Calculated properties

[HISS] Ba2Au3Sn4As (space group P-4m2): average volume per atom = 26.4 Å³ per atom
[WC] orthorhombic tridymite (silicon(IV) oxide) (space group C222_1), uniaxial [100] strain of +1%: average volume per atom = 14.1 Å³ per atom; vs measured: unstrained SiO2 (C2221): volume 15.08 Å³/atom (diffraction)